Calculated properties

Crystal, Symmetry, measured, Functional, Fundamental gap from vertex-corrected quasiparticle self-consistent GW [eV], Minimum direct band gap from QSGW with vertex corrections [eV]
sulvanite-type Cu3TaSe4, P-43m, "band gap 2.43 eV (powder, optical absorption)", QSGW with the vertex, 2.62, 3.11